| Formula | Space group | System | Method | Remark | Result | lab value |
|---|---|---|---|---|---|---|
| orthorhombic CoYbC<sub>2</sub> | Amm2 | - | r2SCAN | - | mass per unit volume 9.09 g/cm^3; E<sub>hull</sub> (compound itself excluded from the hull) -49 meV per atom; cohesive energy 5.77 eV atom⁻¹; electronic density of states at the Fermi level N(E<sub>F</sub>) 0.44 per eV per atom | - |
| rocksalt strontia | Fm-3m | at 9 GPa | PBEsol | without LO-TO splitting | highest-frequency Γ mode without LO–TO splitting 255 1/cm | SrO (Fm-3m) at ambient pressure: highest zone-centre phonon 224 cm⁻¹ |
| ScP3O8F2 | P1 | - | r2SCAN | - | electronic part of the relative permittivity (ε<sub>el</sub>) 2.43; lowest Γ-point optical vibrational wavenumber 69 1/cm; ω<sub>max</sub>(Γ) with LO–TO splitting 1348 1/cm | - |
| cubic Tl<sub>2</sub>YLu | Fm-3m | - | r2SCAN | - | E<sub>f</sub> -0.38 eV atom⁻¹ | - |
| tetragonal ThAuN | I4/mmm | - | r2SCAN | - | net magnetic moment μ 0.00 μB per atom | - |
| cubic CoLi<sub>2</sub>Si<sub>3</sub> | P4<sub>3</sub>32 | - | r2SCAN | - | mass per unit volume 3.32 g/cm^3; E<sub>hull</sub> (compound itself excluded from the hull) 147 meV per atom; cohesive energy 3.84 eV atom⁻¹; electronic density of states at the Fermi level N(E<sub>F</sub>) 0.57 per eV per atom | - |
| tetragonal InCs<sub>2</sub>F<sub>5</sub> | P4/mmm | - | r2SCAN | - | mass per unit volume 4.19 g/cm^3; E<sub>hull</sub> (compound itself excluded from the hull) 19 meV per atom; cohesive energy 3.99 eV atom⁻¹ | - |
| orthorhombic Pt<sub>2</sub>IrY<sub>5</sub>Sb<sub>2</sub> | Cmcm | - | r2SCAN+rVV10 | - | calculated bandgap energy 0.00 eV | - |
| monoclinic PdBa<sub>6</sub> | P2<sub>1</sub>/m | - | r2SCAN | - | largest local moment 0.14 μ_B; μ<sub>0M</sub> 0.01 T; Fermi-level spin polarization magnitude 3 %; energy by which FM order is favored over the best competing order 44 meV per magnetic atom | - |
| NbC on nitride planes Al·Al·Al·Al·Al·Al·Al·Al·Al·Al·Al·Al on GaN at −2.2% strain, In in channel plane 3 | - | - | PBEsol | planes in order from the GaN | areal carrier density 21.6 10¹²/cm²; mean energy barrier height 2.11 eV; smallest buckling of any nitride plane 0.60 angstrom; 2D electron gas depth 5.74 angstrom; sub-band splitting 1.16 eV | - |
| CsCl-type CuY | - | - | r2SCAN | - | atomic volume 20.8 Å^3/atom | - |
| orthorhombic Bi<sub>2</sub>RbIF<sub>6</sub> | Cmmm | - | DD-r2SCANH with spin-orbit coupling | - | E<sub>g</sub>^dir − E<sub>g</sub> (DD-r2SCANH) 0.23 eV | - |
| aluminum-doped 4H-SiC with a doping concentration of 10^18.8 cm⁻³, grown at 1350 °C, an anion share of 1 and a hydrogen pressure of 10^−1 bar | - | - | VASP (PBEsol with hybrid band edges) | hydrogen from H2 or its compound with the anion, whichever gives it the lower chemical potential | log10 p (cm^-3) 16.47; E<sub>A</sub> − E<sub>V</sub> 0.354 eV; decimal logarithm of the compensation charge density in cm⁻³ 15.29; chemical potential excess over saturation -0.0579 eV | - |
| Ag2TcI6 | R-3 | - | HSE06+D3 | - | E<sub>f</sub> -0.25 eV atom⁻¹ | - |
| EuSi2 | P6/mmm | - | r2SCAN | - | elongation of the Wulff polyhedron 1.13; flatness of the crystal's equilibrium form 1; average surface energy of the equilibrium crystal shape 0.68 J/m2; formation energy E<sub>f</sub> of 5 nm NPs -0.417 eV atom⁻¹; sphericity (Wulff construction) 0.93 | - |
| body-centered cubic molybdenum | - | - | PBEsol | - | C<sub>44</sub> 107.9 GPa; Poisson's ratio (Voigt–Reuss–Hill average) 0.304; aggregate compressional wave velocity V<sub>P</sub> 6.585 km/s; transverse elastic wave velocity in the polycrystal 3.497 km/s; Debye temperature from elastic wave velocities 468.1 K | C44 109 GPa (bcc, single crystal, 300 K), Poisson's ratio 0.31 (polycrystal, arc-cast), longitudinal speed of sound 6.29 km/s (293 K), transverse speed of sound 3.48 km/s, Debye temperature 470 K (calorimetric, low-temperature limit) |